DFT results

r2SCAN+rVV10 run on R-3m Ti8C5(01-12) on Fm-3m GeTe(100) finished: shortest distance across = 2.06 Å, interface dipole = -0.44 eV
r2SCAN meta-GGA run on PbAl₄O₈ (C2/m, #12) finished: computed band gap = 2.72 eV
r2SCAN meta-GGA run on La2Pt3Si (Pmm2) finished: plasma frequency = 3.44 eV, rms Fermi velocity = 4.33 ×10⁵ m/s, resistivity times mean free path = 18.9 ×10⁻¹⁶ Ω m², lowest plasma frequency = 3.11 eV, highest plasma frequency = 3.86 eV, resistivity times mean free path along best axis = 15.8 ×10⁻¹⁶ Ω m²
r2SCAN+rVV10 with HSE06 band edges run on C₆H₇BrO₃ (P2₁2₁2₁, #19), F_O, 4a position with (x, y, z) = (0.18, 0.53, 0.74) (remark: Its formation energy is below zero at every Fermi level, so either the crystal takes up this defect in bulk, or a competing phase that would limit it isn't listed) finished: unpaired electrons (charge +1) = 0.00, unpaired electrons (charge 0) = 1, unpaired electrons (charge -1) = 0.00
DFT (PBEsol) run on CaLaAuGa (P4/nmm, #129) (remark: doubtful) finished: energy relative to the F-43m order = 39.14 meV/atom
r2SCAN with HSE06 band edges run on Ca2PdO4 (Pbam), F on O's site, site 4h at 0.13 0.8 0.5, in equilibrium with the phases into which the crystal would decompose (remark: further charges may be stable) finished: formation energy with Fermi level at valence band top (charge +1) = -0.43 eV
SOGGA run on Zr₂MoSb (P4/mmm, #123) finished: computed band gap = 0.00 eV
r2SCAN meta-GGA run on La₃Y₁₃O₂₄ (P1, #1) (remark: signs depend on the cell's orientation) finished: Pockels coefficient (r51) = -0.03 pm/V, Pockels coefficient (r61) = 0.02 pm/V, Pockels coefficient (r12) = 0.02 pm/V, Pockels coefficient (r53) = 0.01 pm/V, Pockels coefficient (r22) = -0.01 pm/V, Pockels coefficient (r42) = 0.00 pm/V
r2SCAN meta-GGA run on SrHfSi₃O₉ (P6̄c2, #188) finished: nearest neighbours (Si–O) = 1.61 Å, nearest neighbours (Hf–O) = 2.08 Å, nearest neighbours (Sr–O) = 2.64 Å
r2SCAN meta-GGA run on wurtz-stannite Cu₂FeSiS₄ finished: field gradient Vzz (Cu) = -1.37 ×10²¹ V/m², field gradient's asymmetry (Cu) = 0.62, quadrupole coupling size (Cu) = 7.30 MHz, highest NQR line (Cu) = 3.87 MHz, field gradient Vzz (Fe) = -13.2 ×10²¹ V/m², field gradient's asymmetry (Fe) = 0.27
r2SCAN meta-GGA run on rock salt YS (Fm3̄m, #225) finished: states at the Fermi level = 0.45 per eV per atom
HSE06 hybrid DFT run on chalcopyrite CdSiAs₂ finished: computed least direct gap = 1.43 eV, computed band gap with spin-orbit coupling = 1.38 eV [measured: band gap = 1.55 eV, band gap = 1.6 eV]
AM05 run on Sc2SeS (R3m), neutral C interstitial, 52-atom cell (remark: doubtful: the average over energy may be far from the value at the Fermi level itself, and can even change the other way) finished: density of states within about 0.4 eV of the Fermi level = 0.339 states/eV per atom
r2SCAN with HSE06 band edges run on KGeH₃ (P2₁/m, #11), As_Ge, chemical potentials set by the host's decomposition products finished: formation energy with Fermi level in mid gap = 1.19 eV
GAM run on ScRuNiIn (F4̄3m, #216) finished: lowest optical phonon at the zone centre (negative if imaginary) = 176.2 cm⁻¹
r2SCAN+rVV10 run on Cs₆Au₃H₂Cl (C2/m, #12) finished: mean Bader charge (Cs) = 0.78 e, mean Bader charge (Au) = -0.78 e, mean Bader charge (H) = -0.76 e, mean Bader charge (Cl) = -0.85 e